With r²SCAN, we obtain for Nb2Rh2InSb (No. 122) a volume of 19.5 Å³/atom.
With LAK, we obtain for Ga2AlN3 (No. 119) (-0.8% uniaxial strain along [110]) an energy relative to the unstrained cell of 0.613 meV/atom and a uniaxial stress, positive in tension of -1.685 GPa.
With r²SCAN, we obtain for Mg4ZnGa (No. 166) a daylight through a 10 nm film of 29 %, a width of hyperbolic range of 0.00 eV and a mean interband ε2 from 800 to 2500 nm of 31.
With HISS, we obtain for Hf2Mn3Ga (No. 166) (+1% biaxial strain in the (0001) plane) a lowest optical phonon at the zone centre (negative if imaginary) of 103.6 cm⁻¹.
With r²SCAN, we obtain for Hf5W2 (No. 166) a density of 14.86 g/cm³, a mean distance to the nearest neighbour of 2.848 Å, a lattice constant a of 4.849 Å, a lattice constant c of 20.74 Å and a mean distance from the Hf site to its 8 nearest neighbours of 2.990 Å.
Calculations on the (100) surface plane of SrAu2Sn2 (No. 129) (9.3 Å film) with GGA-PBEsol yield a surface energy of 0.71 J/m2.
With r²SCAN, we obtain for La on Hf's site next to Y on Zr's site in HfZrO4 (Pc) (an ordered alloy) a metastable transition level above valence band (0/-1) of 0.28 eV and a metastable transition level above valence band (-1/-2) of 0.24 eV.
With r²SCAN, we obtain for perovskite NaSbO3 (No. 62) a volume of 11.3 Å³/atom. In experiments on it, the volume is 11.21 Å³/atom (diffraction).